DFT results

r²SCAN run on Pd₂SrAs₂ (P4/mmm) finished: energy above hull (E_hull) = 18 meV per atom, energy of cohesion = 3.97 eV/atom, density of states at the Fermi level = 0.26 per eV per atom, Sommerfeld constant without mass enhancement = 3.05 mJ/(mol K²), crystallographic density Dx = 7.39 g/cm3; vs lab value: Pd2SrAs2 (I4/mmm): Sommerfeld coefficient = 6.45 mJ/(mol K²) (at low temperatures, from the normal-state heat capacity, on a single crystal)
r²SCAN run on BiZrMg₁₄ (P6̄m2) finished: energy above hull (E_hull) = 75 meV per atom, energy of cohesion = 2.00 eV/atom, density of states at the Fermi level = 0.46 per eV per atom, Sommerfeld constant without mass enhancement = 17.4 mJ/(mol K²), crystallographic density Dx = 2.90 g/cm3, formation enthalpy with spin-orbit coupling = -0.003 eV/atom
r2SCAN+rVV10 run on Bi₃OSe₃ (P6₃/m) finished: energy above hull (E_hull) = 122 meV per atom, energy of cohesion = 3.19 eV/atom, density of states at the Fermi level = 0.21 per eV per atom, Sommerfeld constant without mass enhancement = 3.50 mJ/(mol K²), crystallographic density Dx = 7.46 g/cm3, formation enthalpy with spin-orbit coupling = -0.451 eV/atom
r²SCAN run on AlAgY₆ (I4/mmm) finished: energy above hull (E_hull) = 44 meV per atom, energy of cohesion = 4.06 eV/atom, density of states at the Fermi level = 0.57 per eV per atom, Sommerfeld constant without mass enhancement = 10.64 mJ/(mol K²), crystallographic density Dx = 4.84 g/cm3
r2SCAN+rVV10 run on SnIn₂IrBr (P4/mmm) finished: energy above hull (E_hull) = 9 meV per atom, energy of cohesion = 4.07 eV/atom, density of states at the Fermi level = 0.009 per eV per atom, Sommerfeld constant without mass enhancement = 0.10 mJ/(mol K²), crystallographic density Dx = 7.64 g/cm3, formation enthalpy with spin-orbit coupling = -0.498 eV/atom
r²SCAN run on AlRu₅Ta₂B₂ (P4/mbm) finished: energy above hull (E_hull) = 0.0 meV per atom, energy of cohesion = 6.99 eV/atom, density of states at the Fermi level = 0.38 per eV per atom, Sommerfeld constant without mass enhancement = 8.9 mJ/(mol K²), crystallographic density Dx = 11.98 g/cm3, formation enthalpy with spin-orbit coupling = -0.656 eV/atom
r²SCAN run on ZnRhNi₂C (P4/mmm) finished: energy above hull (E_hull) = 100 meV per atom, energy of cohesion = 4.84 eV/atom, density of states at the Fermi level = 0.71 per eV per atom, Sommerfeld constant without mass enhancement = 8.40 mJ/(mol K²), crystallographic density Dx = 8.81 g/cm3
r²SCAN run on GaMg (Cmcm) finished: energy above hull (E_hull) = 0.0 meV per atom, energy of cohesion = 2.45 eV/atom, density of states at the Fermi level = 0.29 per eV per atom, Sommerfeld constant without mass enhancement = 1.38 mJ/(mol K²), crystallographic density Dx = 3.95 g/cm3